tetragonal Cu₂MgMo in #123 was studied in PBEsol+DMFT, where its γ equals 4.260 mJ/(mol K²).
Within PBEsol+DMFT, merenskyite (palladium ditelluride) (PdTe2) is found to have a γ of 3.522 mJ/(mol K²). In the lab, it shows a Sommerfeld coefficient of 6 mJ/(mol K²) (from 0.4 to 3 K, from the normal state's heat capacity, on a single crystal).
trigonal Hf₃Se₅Te₃Ti in #156 (+0.8% uniaxial strain along [1-100]) was studied in PBEsol+DMFT, where its γ equals 5.29 mJ/(mol K²).
L21 AlCu₂Ti was studied in PBEsol+DMFT, where its γ equals 4.600 mJ/(mol K²).